Reported measurements

When C9H9N (P-1, Z = 2, 200 K, diffraction) is measured, the volume of the conventional unit cell is 370.8 Å³.
Researchers measured CaI2O6 (P21/c, Z = 4, diffraction) and found that its volume of the conventional unit cell is 563.7 Å³.
Researchers measured VIr (Cmmm, 8 atoms per cell, diffraction) and found that its volume of the conventional unit cell is 109.4 Å³.
Researchers measured UNi5Ge3 (Pnma, Z = 4, diffraction) and found that its volume of the conventional unit cell is 505.6 Å³.
When YbCu5 (P6/mmm, Z = 1, diffraction) is measured, the volume of the conventional unit cell is 88.98 Å³.
When Ta (cubic, Im-3m, 2 atoms per cell, powder) is measured, the volume of the conventional unit cell is 36.13 Å³.
Researchers measured GaV3 (SiCr3 type, Pm-3n, Z = 2) and found that its volume of the conventional unit cell is 112 Å³.
When Na6P2H2O9 (C2/c, Z = 4, diffraction) is measured, the volume of the conventional unit cell is 862.2 Å³.
When TbPtIn (P-62m, 9 atoms per cell, single crystal, single-crystal X-ray diffraction) is measured, the volume of the conventional unit cell is 193.5 Å³.
Researchers measured C6H4NBr2Cl (Pnma, 56 atoms per cell, 293 K, diffraction) and found that its volume of the conventional unit cell is 832.9 Å³.
Researchers measured Ca3Cr2(SiO4)3 (Ia-3d, 160 atoms per cell) and found that its volume of the conventional unit cell is 1726 Å³.
Researchers measured CoO (NaCl type, Fm-3m, Z = 4, 295 K) and found that its volume of the conventional unit cell is 77.21 Å³.
When SrBiIO2 (Cmcm, Z = 4, diffraction) is measured, the volume of the conventional unit cell is 455.9 Å³.
When C9H8N4 (P21, Z = 2, 100 K, diffraction) is measured, the volume of the conventional unit cell is 413.3 Å³.
When NiH6C6N4 (Pbcn, Z = 4, 293 K, diffraction) is measured, the volume of the conventional unit cell is 678.4 Å³.
When C6H12PON3 (R3m, hexagonal axes, 69 atoms per cell, diffraction) is measured, the volume of the conventional unit cell is 544.5 Å³.